Computed values

rhombohedral ordered Mg0.5Zn0.5Se (R-3m, No. 166), -3.6% strain applied along the [0001] axis
functional: DFT-PBE
E_strained − E_unstrained: 8.847 meV/atom
uniaxial tensile stress (negative in compression): -3.821 GPa

orthorhombic In3AsSb2 (Imm2, No. 44), +1.5% strain applied along the [100] axis
functional: MACE-MPA-0 (machine-learned potential)
lowest zone-centre optic mode frequency (negative when imaginary): 46.78 cm^-1

β-cristobalite silicon dioxide (I-42d, No. 122), P = 2 GPa
functional: DFT-PBEsol
conduction-band effective mass: 0.53 mₑ
observed: SiO2 (amorphous): electron mass = 0.5 m_e (film, tunnelling effective mass, thermally grown thin oxide, Fowler-Nordheim tunnelling)

tetragonal Nd2SbTe3 (P-4m2, No. 115)
functional: r²SCAN+rVV10, harmonic
r2SCAN frequency of the lowest optical mode at Γ (negative values denote imaginary frequencies): 60 cm^-1
max. phonon frequency at q = 0 (r2SCAN, without NAC): 153 cm^-1
r2SCAN frequency of the softest cell-doubling mode (imaginary shown as negative): 34 cm^-1
largest-magnitude imaginary frequency in the r2SCAN phonon spectrum (shown as negative, 0 if none): 0 cm^-1
r²SCAN maximum phonon frequency ω_max: 153 cm^-1
mode-averaged phonon frequency ω_avg from the r2SCAN meta-GGA: 103 cm^-1

C in 700 nm of Ga21In15N36, doped to 1e17 cm⁻³
functional: VASP (PBE+U)
transition level referenced to the VBM: 0.6839 eV
open-circuit voltage: 1.49 V

CdI2-type titanium(II) bromide (P-3m1, No. 164)
functional: rev-vdW-DF2
ΔE_f: -1.1 eV atom⁻¹
observed: formation enthalpy = -402 kJ/mol (298.15 K)

rhombohedral SrLi4N2 (R-3m, No. 166)
functional: DFT-HSE06
calculated E_g: 2.4 eV

cubic Li2Sb (F-43m, No. 216)
functional: DFT-r2SCAN
atomic volume: 21 Å3/atom
observed: Li2Sb (P-62c): volume = 19.83 Å³/atom (diffraction)

monoclinic ZrScNa3Se5 (Cm, No. 8), gap: HSE06, wavelength: 589, thickness: 500
functional: r²SCAN with independent particles and HSE06's gap
IPA optical dielectric constant: 6.92

monoclinic ordered PbSn0.5Ge0.5S2 (Pm, No. 6), two-dimensional structure, 1 layer thick
functional: rev-vdW-DF2
cleaving energy: 0.6 J/m2

tetragonal NbAcO4 (I41/a, No. 88)
functional: r²SCAN+rVV10
magnetic moment per atom: 0.0 μB per atom

tetragonal ScBa3S4Cl (I4/mcm, No. 140)
functional: DFT-r2SCAN
ΔE_f: -2.4 eV atom⁻¹